Within DFT (r2SCAN), FLa3O12Se4 in P63mc is found to have a per-atom electron population of the occupied La(5d) states of 1.0, a centroid of the occupied La 5d PDOS (E_VBM = 0) of -3.03 eV, a per-atom electron population of the occupied La(4f) states of 0.2, a centroid of the occupied La 4f PDOS (E_VBM = 0) of -1.99 eV, a per-atom electron population of the occupied Se(4p) states of 2.1 and a centroid of the occupied Se 4p PDOS (E_VBM = 0) of -4.36 eV.
Within r2SCAN+rVV10, the (100) surface of Bi-IV in Cmce (ending in Bi over 2 Bi) is found to have a Δz of surface Bi (positive away from the slab center) of -0.12 Å.
Within DD-RSH-CAM, a missing O atom in C2CaO6Sr in Pmc21 (2b site (0.5, 0.15, 0.88)) is found to have a (-1/-2) double acceptor level above the valence band of 8.87 eV and a (-1/-2) double acceptor level below the conduction band of 0.57 eV.
Within r2SCAN+U ΔSCF, scaled to measurement, CsI3Sr in Cmcm is found to have an est. first 4f-to-5d transition energy of Ce(III) in absorption of 3.19 eV.
Within r2SCAN+rVV10 with HSE06 band edges, the CdAs2O6(10-11) [P-31m]/YOF(0001) [R-3m] interface is found to have a valence band offset ΔEv (positive if lower in YOF) of -1.32 eV and a conduction band offset ΔEc (positive if lower in YOF) of -3.75 eV.
AlO4V in P63mc was studied in DFT (r2SCAN), where its calculated bandgap energy equals 3.77 eV.
Am3O7Ta in Cmcm was studied in DFT (r2SCAN), where its average volume per atom equals 14.2 Å^3/atom.
C on N's site in Cu3N in Pm-3m was studied in r2SCAN with HSE06 band edges, where its (0/-1) acceptor level above the valence band equals 0.20 eV and its (0/-1) acceptor level below the conduction band equals 0.67 eV.
Within DFT (LDA), InGa4As5 in Imm2 (remark: doubtful: it includes the strain energy of another functional's geometry) is found to have an E_f of -0.29 eV per atom.
Within r2SCAN+rVV10, C5H13NO in P212121 is found to have an average volume per atom of 7.4 Å^3/atom. Experiment gives it a volume of 8.01 Å³/atom (100 K, diffraction).
Cd2MgMnTe4 in Pmm2 was studied in r2SCAN+rVV10, where its hull distance equals 11 meV atom⁻¹, its cohesive energy Ec equals 2.89 eV per atom, its volumetric mass density equals 5.07 g/cm³ and its formation energy with SOC equals -0.638 eV per atom.
Within r2SCAN+U, GeInO6W in P42nm (T = 600 K) is found to have a 100 × F_cubic/F_harmonic at classical thermal displacements of 18, a percentage contribution of four-phonon processes to the scattering of heat-carrying phonons of 6 and a coherence contribution to lattice thermal conductivity in percent of 11.
Within r2SCAN+U, Mn2O8V3 in C2/m is found to have an average volume per atom of 11.0 Å^3/atom.
Within r2SCAN+U+rVV10, Br6CuHgTl2 in C2/m is found to have a principal component of the electric field gradient at the thallium site of -3.18 ×10²¹ V/m², a η of the EFG at Tl of 0.03, a principal component of the electric field gradient at the copper site of -7.94 ×10²¹ V/m², a η of the EFG at Cu of 0.02, a Cu quadrupolar coupling constant CQ (absolute value) of 42.2 MHz and a highest Cu NQR frequency of 21.1 MHz.
C4Ta3Zr in Pm-3m was studied in PBEsol with spin–orbit coupling, where its Eliashberg coupling constant λ equals 0.67, its share of the total EPC constant due to the three lowest-frequency phonon branches equals 31 %, its Tc equals 5.7 K, its Tc (anisotropic) equals 5.9 K, its superconducting transition temperature from the McMillan formula equals 6.8 K and its superconducting transition temperature from the Allen–Dynes formula equals 7.1 K.
TiAl3-type Ga3Nb (-0.8% [001] uniaxial strain) was studied in HSEsol (remark: without LO-TO splitting), where its ω_max(Γ) equals 257 1/cm.
Within DFT (r2SCAN), MgRh5V4 in P4/mmm is found to have an interband contribution to ε2 at 3 eV of 21 and an interband contribution to ε2 at 5 eV of 8.6.
Within PBEsol+DMFT at 600 K, paramagnetic, RbNiO2 in I-42d (double counting: following, bands: pbesol, kelvin: 600) is found to have a calculated energy gap of the paramagnetic state from dynamical mean-field theory of 2.4 eV, a maximum persistent local magnetic moment along one axis in the paramagnetic state (DMFT) of 2.61 μB and a largest DMFT instantaneous on-site magnetic moment (z component) of 2.67 μB.
YNiIn2 in Cmcm was studied in DFT (r2SCAN), where its relative change in cell parameter a (%) for a relative volume change of 1% equals 0.26, its percentage b-axis strain at 1% volumetric strain equals 0.41 and its percent c-axis strain at 1% volumetric strain equals 0.33.
Co0.78P0.16Fe0.06 metallic glass was studied in DFT (r2SCAN) (remark: a learned potential made the glass; this method failed its lab check), where its lattice component of the thermal conductivity at 300 K equals 0.92 W m-1 K-1.
Within DFT (r2SCAN), a neutral Sc vacancy in Sc12Fe6Sn in Im-3 (Sc-rich) is found to have an unrelaxed defect formation energy of 2.86 eV and a change in net magnetisation of 0.9 μB.
Within DFT (r2SCAN), Zn3Al4 in C2/m is found to have a Zn 3d PDOS at EF (states/eV/Zn atom) of 0.013 and an Al 3p PDOS at EF (states/eV/Al atom) of 0.31.
CuHfRbS2Se (010) in Cmcm was studied in DFT (r2SCAN), where its surface energy per unit area equals 0.32 J/m2.
V2Co2Au in P4/mbm was studied in MACE-MPA-0 (machine-learned potential), where its Hill-averaged shear modulus GH equals 68.14 GPa, its Young's modulus E in the Hill approximation equals 181.1 GPa, its elastic stiffness coefficient c11 equals 270.1 GPa, its elastic stiffness coefficient c12 equals 131.3 GPa, its elastic stiffness coefficient c13 equals 126.8 GPa and its elastic stiffness coefficient c33 equals 274.6 GPa.
CoLa2Mn6O24Rh7 in R-3 was studied in hybrid DFT (HSE06), where its E_f equals -1.68 eV per atom.
Within r2SCAN+rVV10, Br6KSn2 in C2/m is found to have an E_f of -1.01 eV per atom.
Within r2SCAN+rVV10, BiBr6Na2Tl in R3 is found to have a calculated bandgap energy of 3.27 eV.
Within DFT (r2SCAN), Ba3LaMg4 in P4/mmm is found to have a shear modulus G of 12.9 GPa, a tensile modulus of 31.7 GPa, a lateral contraction ratio ν of 0.23, a volumetric mass density of 3.44 g/cm³ and a modulus of hydrostatic compression of 19.5 GPa.
alpha-quartz-type AsBO4 was studied in DFT (r2SCAN), where its conduction-band Fröhlich electron–phonon coupling constant equals 1.69, its electron-polaron binding energy Eb equals 170 meV, its electron effective mass including polaronic renormalisation equals 0.87 m₀ and its effective longitudinal optical phonon frequency equals 98 meV.
Within DFT (r2SCAN), CuHf3 in Pm-3n is found to have a CIELAB lightness of 85, a CIELAB a* of -2, a CIE b* of 7 and a CIELAB chroma of 7.
Within DFT (r2SCAN), FePd6Ti in P4/mmm is found to have a site magnetic moment (max.) of 3.64 μB, a magnetisation μ0M of 0.46 T, a spin polarization ratio at the Fermi energy (absolute value) of 20 % and a FM stabilisation energy against the most favourable competing order of 8 meV per magnetic atom.
A missing S atom in AgGaHg2S4 in I-42m (in the growth environment that most promotes this defect) was studied in r2SCAN with HSE06 band edges (remark: further charges may be stable), where its defect formation energy at mid-gap equals 0.94 eV.